FeTi2BiO6 (I4mm); DFT-PBEsol (remark: doubtful); cell volume per atom 13.7 Å³ per atom
ZrAu4Zn3 (P4/mmm); r2SCAN+SOC; cell volume per atom 16.7 Å³ per atom
KHS (P21/m); PBEsol+D3; cell volume per atom 21.7 Å³ per atom
Nb3Ni4Ge4 (Immm); DFT-r2SCAN; cell volume per atom 14.0 Å³ per atom
orthorhombic Lu2Mo3O12; DFT-HSE06; cell volume per atom 20.3 Å³ per atom
ClBr (P21/c); rev-vdW-DF2; cell volume per atom 31.4 Å³ per atom
Ca3SnGe5P6 (Cm); DFT-PBEsol; cell volume per atom 20.8 Å³ per atom
LaYZnAl (Imm2); DFT-PBEsol; cell volume per atom 24.3 Å³ per atom
DyGaI3Br (P21/c); r2SCAN+rVV10; cell volume per atom 39.4 Å³ per atom
Re2Al (I4/mmm); BLYP; cell volume per atom 15.0 Å³ per atom
Sr3Al2Si2 (Immm); DFT-PBEsol; cell volume per atom 27.0 Å³ per atom; vs measured: volume = 26.64 Å³/atom (diffraction)
TaV2Pt (Ama2); DFT-r2SCAN; cell volume per atom 15.1 Å³ per atom